Computed values

trigonal CuSbTeSe (space group P3m1) was studied in r2SCAN+rVV10, where its shear elastic modulus equals 25 GPa and its elastic modulus equals 66 GPa.
Within DFT (r2SCAN), trigonal CsLiRhF6 (cesium lithium rhodium fluoride) (space group P312) is found to have an electron density-of-states effective mass of 17 m_e, an effective conduction band density of states (300 K) of 1.8e+21 cm^-3, an energy distance to the next-lowest conduction band with the same spin orientation of 2.33 eV, an exchange splitting between the conduction band minima of the two spin channels of 2.20 eV, a m_h* of 25 m_e and a m_h* (DOS) of 11 m_e.
In experiments on BeS (F-43m), the formation enthalpy is -55.8 kcal/mol, or -1.21 eV/atom (298 K). B3 BeS was studied in MACE-MPA-0+D3(BJ) (machine-learned potential), where its E_f equals -1.15 eV/atom.
In the lab, SiTe (amorphous) shows an optical gap of 1.24 eV (mobility edge to mobility edge transition, pump-probe reflectivity). Within HSE06+D3, SiTe (space group Cmc21) is found to have a theoretical electronic band gap of 1.11 eV.
Within DFT (r2SCAN), monoclinic Cr5Ge3 (chromium germanide) (space group Cc) is found to have a volume per atom of 14.8 Å³/atom.
Hg0.25Cd0.6875Mg0.0625Se0.4375Te0.5625/Zn0.4375Cd0.5625S0.5625Se0.0625Te0.375 on GaSb(001) was studied in HSE06 + spin-orbit coupling, where its conduction band offset ΔE_c (positive if lower in Hg0.25Cd0.6875Mg0.0625Se0.4375Te0.5625) equals 0.401 eV, its valence band offset ΔE_v (positive if lower in Zn0.4375Cd0.5625S0.5625Se0.0625Te0.375) equals 0.287 eV, its theoretical energy gap of Hg0.25Cd0.6875Mg0.0625Se0.4375Te0.5625 equals 0.747 eV and its theoretical energy gap of Zn0.4375Cd0.5625S0.5625Se0.0625Te0.375 equals 1.434 eV.
Experimentally, unstrained RuO2 (P42/mnm) has a volume of 10.46 Å³/atom (diffraction). Within DFT-PBEsol, rutile-type RuO2 (-0.75% isotropic strain within the (001) plane) is found to have a volume per atom of 10.2 Å³/atom.
orthorhombic CsIO3 (space group Pmn2_1) was studied in DFT (r2SCAN), where its first moment of the normalized cesium partial phonon density of states equals 62 1/cm, its first moment of the normalized iodine partial phonon density of states equals 188 1/cm and its first moment of the normalized oxygen partial phonon density of states equals 372 1/cm.
Within DFT (r2SCAN), the (010) facet of orthorhombic Ca2Ga2O5 (calcium gallium oxide) (space group Ima2) (terminated by a half-occupied layer of O over O, from the bulk band edges) is found to have a valence band maximum below the vacuum level of 6.68 eV.
trigonal W4Nb2C3N3 (space group P3m1) was studied in PBEsol+DMFT, where its theoretical electronic band gap equals 0.00 eV.
Within hybrid DFT (HSE06), substitutional C on the Si site (C_Si) in amorphous N57.14Si42.86 (mean across sites) (remark: this method missed its lab check in oxides; a learned potential made the glass; only 2 of 6 sites gave a value) is found to have a vertical transition level (0 → -1) relative to the valence band maximum of 3.83 eV, a vertical trap depth below the conduction band edge for q = 0 → -1 of 0.36 eV, a vertical transition level (-1 → -2) relative to the valence band maximum of 4.02 eV and a vertical trap depth below the conduction band edge for q = -1 → -2 of 0.31 eV.
Experimentally, CO2 (cubic, Pa-3) has a density of 1.56 g/cm³ (194 K). rhombohedral CO2 (space group R-3c) was studied in r2SCAN+rVV10, where its energy above hull (E_hull) equals 10 meV atom⁻¹, its crystal binding energy relative to isolated atoms equals 5.84 eV/atom and its D_calc equals 1.81 g/cm3.
Within r2SCAN+rVV10, P21/m TaSe3(001) on I-42m NiSi3P4(100) is found to have a minimum distance across the interface d_min of 2.33 Å and an interface dipole (ID) of 0.529 eV.
Within DFT (r2SCAN), rhombohedral K3PO3S (space group R3c) is found to have a hole eff. mass (ab plane) of 33 m_e and a c-axis hole effective mass of 18 m_e.
Within DFT-PBEsol, hexagonal Cs2AgAuTe2 (cesium silver gold telluride) (space group P-6m2) is found to have an elastic stiffness coefficient c44 of 11.79 GPa, a Hill-averaged Poisson ratio of 0.287, a longitudinal sound velocity v_l (polycrystalline) of 2.760 km/s, a polycrystalline shear wave velocity of 1.509 km/s and a Debye temperature from elastic constants of 152.1 K.
Within HSE06 + spin-orbit coupling, Ag2CdSiSe2S2 (space group C2) is found to have an undoped electrical conductivity over relaxation time at 900 K of 0.00017 ×10¹⁸ per Ω m s.
rhombohedral CeCs2Te3O12 (space group R-3m) was studied in DFT (r2SCAN), where its 5p orbital population per Cs atom (occupied states) equals 6.0, its centroid of the occupied Cs 5p PDOS (E_VBM = 0) equals -6.06 eV, its 5d orbital population per Ce atom (occupied states) equals 1.5, its centroid of the occupied Ce 5d PDOS (E_VBM = 0) equals -2.89 eV, its 4f orbital population per Ce atom (occupied states) equals 0.9 and its centroid of the occupied Ce 4f PDOS (E_VBM = 0) equals -1.19 eV.
trigonal RhBaO6I (space group P312) (sheared by +6.75% between the [11-20] and [0001] axes) was studied in DFT-PBEsol, where its total energy per atom referenced to zero strain equals 6.766 meV atom⁻¹ and its shear stress σ_s equals 1.982 GPa.
monoclinic ZnK2SbH (space group P2_1/m) was studied in r2SCAN+rVV10, where its electric field gradient V_zz at Zn equals 14.7 ×10²¹ V/m², its (V_xx − V_yy)/V_zz at the Zn site equals 0.02, its magnitude of the Zn quadrupole coupling constant equals 43.4 MHz, its highest-frequency Zn NQR line equals 13.0 MHz, its electric field gradient V_zz at Sb equals 11.2 ×10²¹ V/m² and its (V_xx − V_yy)/V_zz at the Sb site equals 0.41.
Within DFT (r2SCAN), Cr2B3 (space group Cmcm) is found to have a majority-minus-minority spin polarisation of the current of 0.00 %, a minimum plasma energy ħω_p over all directions of 1.87 eV, a largest principal plasma frequency of 2.91 eV, a product of bulk resistivity and electron mean free path of 19.1 10⁻¹⁶ Ω m², a resistivity times electron mean free path along the axis where the product is smallest of 12.9 10⁻¹⁶ Ω m² and a product of bulk resistivity and mean free path along the least favourable axis of 27.7 10⁻¹⁶ Ω m².
Within DFT (r2SCAN), Ti3NbB4 (space group Amm2) is found to have a (ρλ)_max (worst transport axis) of 18.6 ×10⁻¹⁶ Ω m².
Within r2SCAN+rVV10, orthorhombic Ga2GeTe (space group Pmn2_1) is found to have a volume per atom of 26.3 Å³/atom.
monoclinic CuCdO2 (copper cadmium oxide) (space group C2/m) was studied in r2SCAN+U, where its site magnetic moment (max.) equals 0.65 Bohr magnetons, its saturation magnetization equals 0.00 T and its ferromagnetic stabilization energy relative to the lowest competing magnetic order equals -16 meV per magnetic atom.
tetragonal MgW2Rh9 intermetallic (space group P4/mmm) was studied in DFT (r2SCAN), where its interband contribution to ε_2 at 0.5 eV equals 47, its interband contribution to ε_2 at 0.75 eV equals 51, its interband contribution to ε_2 at 1 eV equals 61, its interband contribution to ε_2 at 1.25 eV equals 57, its interband contribution to ε_2 at 1.5 eV equals 52 and its interband contribution to ε_2 at 2 eV equals 42.